We ran r2SCAN on 99Ru Mössbauer spectroscopy of Cr$_3$Ru (space group P4/mmm, No. 123) and found that its chemical isomer shift of Ru relative to ruthenium metal is -0.02 mm/s, its e²qQ for Ru is -0.02 mm/s, its EFG tensor eigenvalue V$_{zz}$ for Ru is -0.23 ×10²¹ V/m² and its η of the EFG at Ru is 0.00. We ran HSE06 on O$_6$Se$_2$Zr (space group P2$_1$/c, No. 14) and found that its calculated energy gap is 5.3 eV. When BaCd$_2$Cl$_6$ (space group P$\bar{3}$1m, No. 162) is calculated with AFQMC on cohesion (against r²SCAN+rVV10), the auxiliary-field quantum Monte Carlo correction to the cohesive energy is -0.10 eV per atom. When La3UO7 (space group Cmcm) is calculated with r²SCAN+U shifted to the HSE06 gap, the n(0) is 2.02, the ε$_∞$ is 4.07, the optical constant n at 589 nm is 2.06, the optical anisotropy Δn in the long-wavelength limit is 0.051, the double refraction for 589 nm light is 0.053 and the reciprocal dispersive power is 36. When hexagonal F$_6$K$_2$Si (space group P6$_3$mc, No. 186) is calculated with HSE06, the calculated minimum vertical gap between the valence and conduction bands is 9.97 eV and the calculated SOC-corrected band gap is 9.96 eV. In the lab, F6K2Si (Fm-3m) shows an optical gap of 9.6 eV (powder, 7.3 K, exciton peak in synchrotron VUV luminescence excitation spectrum). When Li$_\text{i}^{×}$ in I$_3$MnRb (space group P$\bar{1}$, No. 2) (periodic cell with 30 atoms) is calculated with DD-RSH-CAM, the calculated widest gap in the density of states around E$_F$ is 4.013 eV, the calculated energy gap between occupied and unoccupied states is 1.328 eV, the total magnetic moment per cell is 1 μ_B and the largest atomic spin magnetic moment is 4.790 μ_B. When BaAlSi (space group Pnma) is calculated with r2SCAN, the unscreened free-electron (Drude) plasma energy is 2.45 eV, the smallest principal value of unscreened ħω_p is 1.70 eV, the lowest plasmon energy is 11.22 eV, the total solar absorptance of an opaque surface is 55 %, the fraction of daylight transmitted by a 10-nm-thick film is 38 % and the width of the energy range where the principal components of Re ε differ in sign is 0.00 eV. When AuBa$_2$Ga$_3$Zn$_4$ (space group P$\bar{4}$m2, No. 115) is calculated with r2SCAN, the avg. Bader charge (Ba) is 1.24 e, the avg. Bader charge (Au) is -0.84 e, the avg. Bader charge (Zn) is -0.11 e and the avg. Bader charge (Ga) is -0.39 e. We ran r2SCAN on MgO$_4$PRb (space group Pnma, No. 62) and found that its formation energy relative to the convex hull is 13 meV per atom, its cohesive energy is 5.16 eV per atom and its density ρ is 2.95 g/cc. When Mo$_6$SnTe$_6$ (space group C2/m, No. 12) is calculated with r²SCAN+rVV10, the total DOS at the Fermi energy calculated with SOC is 0.13 per eV per atom. When K$_6$O$_6$Pa (space group R$\bar{3}$, No. 148) is calculated with r2SCAN, the number of 2p electrons per oxygen atom in filled states is 4.9 and the O 2p-band center vs. VBM (occupied states) is -1.18 eV. We ran r2SCAN on ordered InAl0.5Ga0.5Se3 (space group P1, #1) (external pressure of 4 GPa) (remark: without LO-TO splitting) and found that its maximum zone-center phonon frequency (no LO-TO splitting) is 422 cm^-1. When F$_6$K$_2$Ni (space group Fm$\bar{3}$m, No. 225) is calculated with r²SCAN+U, the C11 is 41.0 GPa, the C12 is 17.4 GPa and the C44 is 13.9 GPa. When K$_2$PtTe$_2$ (space group Immm, No. 71) is calculated with r²SCAN+rVV10, the calculated energy gap is 1.0 eV. When V$_\text{O}$ in FLa$_3$Mo$_4$O$_{16}$ (space group P$\bar{1}$, No. 2) (on the 2i (0.45, 0.83, 0.0) site) is calculated with DD-RSH-CAM (remark: further charges may be stable), the ε(2+/+) − E$_v$ is 4.47 eV, the E$_c$ − ε(2+/+) is 2.29 eV, the ε(+/0) − E$_v$ is 4.98 eV and the E$_c$ − ε(+/0) is 1.78 eV. We ran r²SCAN with HSE06 band edges on Cr$_\text{Al}$ in Al$_7$BN$_8$ (space group Cm, No. 8) (4b site (0.34, 0.24, 0.17), under growth conditions most favorable to the defect) and found that its formation energy in the -3 charge state with the Fermi level at the valence band maximum is 14.82 eV. When Co$_6$GaTi$_5$ (space group Immm, No. 71) is calculated with r2SCAN, the D(E$_F$) is 0.41 per eV per atom. We ran r²SCAN + spin-orbit coupling on electrons in Y2MgPdO6 (space group P21/c) and found that its Seebeck coefficient α for a doping density of 1e+18/cm³ at 600 K is -782 μV K⁻¹, its Seebeck coefficient α for a doping density of 1e+19/cm³ at 600 K is -583 μV K⁻¹, its Seebeck coefficient α for a doping density of 1e+20/cm³ at 600 K is -385 μV K⁻¹ and its Seebeck coefficient α for a doping density of 1e+21/cm³ at 600 K is -191 μV K⁻¹. When CoHf$_2$N$_4$Sr (space group Cmcm, No. 63) is calculated with r2SCAN, the formation energy relative to the convex hull is 0.0 meV per atom, the cohesive energy is 6.18 eV per atom, the density ρ is 9.13 g/cc and the formation energy with SOC is -1.381 eV per atom. We ran r2SCAN on YAsP4 (space group P21/m) and found that its Fröhlich coupling constant α for electrons is 0.185, its electron polaron binding energy is 4.8 meV, its polaronic electron mass is 0.48 m_e, its hole Fröhlich coupling constant is 0.241, its binding energy of the hole polaron is 6.2 meV and its polaron mass for holes is 0.84 m_e. We ran r²SCAN with HSE06 band edges on Hf2Ga on InP(001) (remark: this method failed its lab check) and found that its Schottky barrier height for electrons is 0.31 eV and its Schottky barrier height for holes is 1.03 eV. We ran rVV10 on a two-dimensional (2D) nanosheet of Hf$_2$S$_8$TaZr (space group C2/m, No. 12) (1-layer) and found that its cleaving energy is 0.4 J m⁻². We ran r2SCAN on Si$_2$V (space group I4/mmm, No. 139) and found that its avg. Bader charge (V) is 0.88 e and its avg. Bader charge (Si) is -0.44 e. We ran PBEsol on a (11-20) film of NbPtCu (about 9 Å thick, with Li for the outermost Cu) and found that its nearest-neighbor distance averaged over all atoms is 2.570 angstrom, its thickness between the outermost atoms is 7.643 angstrom and its first-neighbor distance from a substitutional site to the film's host atoms is 2.529 angstrom.